First-principles data

When HfTeS in P3m1 is calculated with HSE06, the calculated band gap is 0.33 eV.
When a nanosheet of SnSiS2TeSe is calculated with PBE, the density of states within about 0.4 eV of the Fermi level is 0.199 states/eV per atom.
When TbNiIn2 in Cmcm is calculated with PBEsol, quasi-harmonic to first order, the mean linear thermal expansion at 300 K by PBEsol is 13.3 10⁻⁶/K, the mean linear thermal expansion from 300 to 1000 K by PBEsol is 13.7 10⁻⁶/K, the mean Grüneisen parameter at 300 K by PBEsol is 1.78 and the thermal pressure coefficient at 300 K by PBEsol is 3.60 MPa/K.
When YZr3S6 in C2/m is calculated with r²SCAN, the volume is 22.1 Å³/atom.
When Ag4CoScO4 in P2/m is calculated with r²SCAN, the calculated band gap is 0.00 eV.
We ran PBE on Th3Ni3Sb4 in I-43d and found that its net magnetic moment is 0.00 μB/atom.
We ran r2SCAN+U on Ca2VO4 in P42/ncm and found that its formation energy is -3.04 eV/atom.
We ran HSE06 on ordered K0.75Na0.25H in Pm-3m and found that its calculated least direct gap is 3.25 eV.
We ran HSE06@PBE on SbY3O6 in R3 and found that its calculated band gap is 4.12 eV.
When Ac7CoN2 in P-3m1 is calculated with r²SCAN, the formation energy is -0.51 eV/atom.
When Sn3(PO4)F3 (R3) is measured, the highest zone-centre phonon is 1058 cm⁻¹ (powder, FTIR absorption in KBr). We ran r²SCAN on Sn3(PO4)F3 in R3 (remark: without LO-TO splitting) and found that its highest zone-center phonon frequency is 1045 cm-1.
When MoGaB in Cmcm is calculated with a learned potential, quasi-harmonic to first order, on a structure that the potential relaxed and DFT didn't, the thermal expansion along c at 300 K by a learned potential is 4.8 10⁻⁶/K.